Simulation summary

monoclinic As2Se3 in C2/m / rVV10 / calculated Eg (direct): 0.544 eV; vs experiment: As2Se3 (phase not stated): smallest direct gap 2.2 eV (single crystal, optical absorption and photoconduction)
tetragonal ordered Zr0.5Ti0.5O2 in I4_1md / revTPSS / calculated Eg (direct): 2.562 eV; vs experiment: Zr0.5Ti0.5O2 (alloy, Pbcn): band gap 3.65 eV (diffuse reflectance at room temperature)